CsCl-type LaMg: theory against experiment

Lattice constant a. Calculations give 3.965 Å with DFT (PBE), 3.908 Å with DFT (PBEsol), 3.978 Å with r2SCAN meta-GGA, 3.935 Å with revTPSS, 3.901 Å with PBE+D3, 3.936 Å with rev-vdW-DF2, 3.98 Å with PBE0, 3.922 Å with AM05, 3.922 Å with vdW-DF-cx, 3.98 Å with HSE06 hybrid DFT, 4.004 Å with revPBE, 3.989 Å with r²SCAN0, 3.883 Å with revPBE+D3 and 3.964 Å with SCAN. Experiment gives 3.96 Å (diffraction), 3.973 Å (CsCl type) and 3.98 Å (B2).

Formation energy. Calculations give -0.088 eV/atom with revPBE+D3, -0.101 eV/atom with rev-vdW-DF2, -0.181 eV/atom with PBE0, -0.154 eV/atom with HSEsol, -0.125 eV/atom with r2SCAN meta-GGA, -0.074 eV/atom with PBEsol+D3(BJ), -0.093 eV/atom with DFT (PBEsol), -0.079 eV/atom with DFT-LDA, -0.167 eV/atom with HSE06 hybrid DFT, -0.116 eV/atom with BEEF-vdW, -0.113 eV/atom with PET-OMat (a learned potential that was trained on PBE), at its own relaxed structure and not DFT's, -0.117 eV/atom with MACE-MPA-0 (machine-learned potential), -0.113 eV/atom with revTPSS and -0.121 eV/atom with revPBE. Experiment gives -24.3 kJ/mol, or -0.126 eV/atom (formation enthalpy, β-brass type, 292 K) and -4.3 kcal/mol, or -0.0932 eV/atom (formation enthalpy, 298 K).

Entropy at 300 K. Calculations give 82.54 J/(K mol MgLa) with DFT (PBEsol). Measurements give 22.35 cal/(mol K) (standard entropy, 298 K).

Band gap. Calculations give 0.00 eV with r2SCAN meta-GGA, 0.00 eV with HSE03, 0.00 eV with HSE12+SOC, 0.00 eV with LDA (VWN), 0.00 eV with AM05, 0.00 eV with PW91, 0.00 eV with DFT (PBEsol), 0.00 eV with DFT-LDA, 0.00 eV with r²SCAN+D3(BJ)-ATM, 0.00 eV with GW (G0W0 from PBE), 0.00 eV with HSE06 hybrid DFT, 0.00 eV with vdW-DF-cx, 0.00 eV with r²SCAN+rVV10 and 0.00 eV with DFT (PBE). Experiment gives 0 eV (a metal, no gap).

Volume. Calculations give 30.46 Å³/atom with revTPSS, 29.84 Å³/atom with DFT (PBEsol), 31.46 Å³/atom with HSE03, 31.17 Å³/atom with DFT (PBE), 30.64 Å³/atom with r²SCAN+D3(BJ), 28.76 Å³/atom with DFT-LDA, 31.51 Å³/atom with PBE0, 31.5 Å³/atom with r2SCAN meta-GGA, 30.31 Å³/atom with vdW-DF3-opt2, 31.89 Å³/atom with HSE12+SOC, 31.16 Å³/atom with MACE-MPA-0 (a learned potential that was trained on PBE), at its own relaxed structure and not DFT's, 30.46 Å³/atom with MS2, 31.55 Å³/atom with HSE06 hybrid DFT and 31.58 Å³/atom with PET-MAD-S 1.6 (machine-learned potential). Experiment gives 31.29 Å³/atom (diffraction) and 31.17 Å³/atom (diffraction).